[GGA-PBEsol] Nb₂Ti₂ZrHfN₆ (#38) (remark: doubtful: it relaxed to a cell whose proportions differ from the given one's by over 8%): ΔEf = -1.65 eV/atom
[r²SCAN] Ag4Au3Ga2 (C2/m): ΔEf = -0.07 eV/atom
[optB86b-vdW] Ga₂NiIr₂Ti₃Si (#38) (remark: doubtful: it includes the strain energy of another functional's geometry): ΔEf = -0.79 eV/atom
[HSE06] Ga₃ScCa₄O₁₀ (#14): ΔEf = -2.70 eV/atom
[r²SCAN] ZnNi₄Y₂Si₃ (#115): ΔEf = -0.76 eV/atom
[r²SCAN] Al₂AuMg₃Y₃ (#189): ΔEf = -0.51 eV/atom
[WC] SnZn₂GeN₄ (#7) (remark: doubtful: it includes the strain energy of another functional's geometry): ΔEf = -0.16 eV/atom
[MS1] RbCsO (#216): ΔEf = -0.94 eV/atom
[r²SCAN] CaLa2Pd4Al3 (P-4m2): ΔEf = -0.78 eV/atom
[r²SCAN] La5O4(TeO3)2Cl3 (C2/m): ΔEf = -2.91 eV/atom
[optB86b-vdW] Ag₂KSbS₃ (#2): ΔEf = -0.48 eV/atom
[r²SCAN] Mn₅NbTi₄ (#123): ΔEf = -0.10 eV/atom
[r2SCAN+U] SnHfO₄ (#13): ΔEf = -2.90 eV/atom
[GGA-PBEsol] HgGa4P4Se (R3m): ΔEf = -0.34 eV/atom
[r2SCAN+rVV10] Pu₂ScNa₃Se₆ (#12): ΔEf = -1.78 eV/atom
[r²SCAN] PtPd₃Y₂Si₄ (#115): ΔEf = -0.97 eV/atom
[HSEsol] Sn₃Y₅ (#193): ΔEf = -0.92 eV/atom; vs experiment: formation enthalpy = -582.4 kJ/mol (calorimetry)
[r²SCAN] Ca3Ga2Ge4O14 (P321): ΔEf = -2.32 eV/atom
[HSE06] GaPtS (#14): ΔEf = -0.56 eV/atom
[r²SCAN] AuPd₃B (#12): ΔEf = -0.19 eV/atom
[AM05] RhCu5 (C2/m) (remark: doubtful: it includes the strain energy of another functional's geometry): ΔEf = 0.03 eV/atom
[PET-OMat-S+D3(BJ) (machine-learned potential)] GaPt₂Ti₂Sb (#122): ΔEf = -0.81 eV/atom
[r2SCAN+rVV10] SnAl₄Sb₂Te (#82): ΔEf = -0.18 eV/atom
[GGA-PBEsol] BiLi₂Cs (#59): ΔEf = -0.52 eV/atom